Computed values

Cd5Hg3S8 (P3m1), biaxial ε∥ = -3%, (0001) plane
functional: hybrid DFT (HSE06)
remark: without LO-TO splitting
top optical phonon: 309 cm⁻¹

hollandite-type manganese dioxide
functional: r²SCAN+U
remark: without LO-TO splitting
top optical phonon: 809 cm⁻¹
measured: MnO2 (lambda, delithiated spinel, Fd-3m): highest zone-centre phonon 640 cm⁻¹ (powder, ex situ Raman mapping)

Al2Ga3InN6 (C222)
functional: PET-OMAD-S+D3(BJ) (machine-learned potential)
remark: without LO-TO splitting
top optical phonon: 718 cm⁻¹

Cd2Si (Fm-3m)
functional: HISS
remark: without LO-TO splitting
top optical phonon: 183 cm⁻¹